compound	space group	case	method	remark	result	experimental value
NpSb2Te6Tl3	#12	121Sb nuclear gamma resonance (NGR) spectrum	r²SCAN+rVV10	-	Sb isomer shift relative to InSb -6.75 mm/s; Sb quadrupole coupling constant 1.51 mm/s; principal component of the electric field gradient at the antimony site -3.43 ×10²¹ V/m²; EFG asymmetry (Sb) 0.22	-
AgF6Rh	#14	-	HSE06 hybrid DFT	-	electronic part of the relative permittivity (ε_el) 3.92; RI 1.98; refractive index anisotropy (Δn) 0.457; sub-bandgap reflectance 0.108; electronic polarizability 13.1 Å³ per formula unit	-
AsGa	-	Cu on the Ga site	DD-RSH-CAM	further charges may be stable	0–0 transition energy for hole capture starting from charge state -2 0.86 eV; lattice relaxation energy for hole capture by the -2 charge state 0.24 eV; average vibrational quantum for hole capture by a center of charge -2 17 meV; lower limit of the Huang-Rhys parameter for hole capture at q = -2 13.8; classical hole capture barrier (q = -2) 0.40 eV; emission peak energy for radiative hole capture in charge state -2 0.62 eV	-
BaF22Sb2Xe5	#69	p-type transport	HSE06 + SOC	The holes are so heavy that they may hop rather than move in bands, which the calculation assumes	Seebeck coefficient at 600 K and a carrier concentration of 1e+18 cm⁻³ 702 μV K⁻¹; Seebeck coefficient at 600 K and a carrier concentration of 1e+19 cm⁻³ 504 μV K⁻¹; Seebeck coefficient at 600 K and a carrier concentration of 1e+20 cm⁻³ 304 μV K⁻¹; Seebeck coefficient at 600 K and a carrier concentration of 1e+21 cm⁻³ 85 μV K⁻¹	-
OTi6	#65	-	r2SCAN meta-GGA	-	atomic volume 15 A^3/atom	OTi6 (P-31m): volume = 15.43 Å³/atom (diffraction)
K3Ce3InSe8	R-3m	-	r²SCAN+rVV10	-	N_5d(E_F) of Ce in states/(eV·Ce atom) 0.007; N_4f(E_F) of Ce in states/(eV·Ce atom) 4.71; N_5s(E_F) of In in states/(eV·In atom) 0.001; N_5p(E_F) of In in states/(eV·In atom) 0.001; N_4p(E_F) of Se in states/(eV·Se atom) 0.004	-
wurtzite AlN	P63mc	interstitial Mn	DD-RSH-CAM	-	lattice relaxation energy for hole capture by the +1 charge state 0.71 eV; average vibrational quantum for hole capture by a center of charge +1 95 meV; lower limit of the Huang-Rhys parameter for hole capture at q = +1 7.5	-
CoPZr	#194	-	r2SCAN meta-GGA	-	minimum cobalt–phosphorus bond distance d_min 2.15 angstrom; minimum zirconium–cobalt bond distance d_min 2.82 angstrom	-
O6PbSr2Zr	#14	-	HSE06 hybrid DFT	-	computed E_gap 3.8 eV	-
MgCdSn2As4	I-4	(110) surface, ending in MgSnAs2 over CdSnAs2, from the bulk band edges	r²SCAN+rVV10	-	surface ionization potential 5.2 eV	-
AlCd3Ni4	#139	on the lattice of Pd4Cd3Al	DFT-LDA	-	density of electronic states g(E) within roughly 0.2 eV on either side of the Fermi level 0.571 states/eV per atom	-
two-layer pseudowollastonite (CaO3Si)	#15	O vacancy, site 8f at 0.23 0.4 0.39, in the growth that favours it most	r²SCAN with HSE06 band edges	further charges may be stable	formation energy (E_F = E_g/2) 1.07 eV	-
Ge2Pb3Sn	#119	-	GGA-PBEsol	-	density of electronic states g(E) within roughly 0.2 eV on either side of the Fermi level 0.261 states/eV per atom; Voigt–Reuss–Hill shear modulus 12.25 GPa; Young's modulus (Voigt–Reuss–Hill average) 33.33 GPa; elastic stiffness constant C11 54.01 GPa; elastic stiffness constant C12 32.29 GPa; elastic stiffness constant C13 33.85 GPa	-
O8Ti3Zn2	#212	-	r²SCAN+U	-	atomic volume 11 A^3/atom	-
LiTiRhPb	F-43m	on the lattice of LiZrRhPb	optB88-vdW	-	isotropic Poisson ratio (VRH) 0.381; aggregate compressional wave velocity V_P 3.471 km/s; S-wave velocity of the polycrystalline material 1.524 km/s; elastic-constant Debye temperature T_D 195.2 K	-
MgRu2Ta	#225	-	r2SCAN meta-GGA	-	density of electronic states g(E) within roughly 0.2 eV on either side of the Fermi level 0.710 states/eV per atom; Fermi velocity averaged over the Fermi surface 4.267 10⁵ m/s; direction-averaged Drude plasma frequency 5.016 eV; ρ_0λ averaged over transport directions 9.401 10⁻¹⁶ Ω m²	-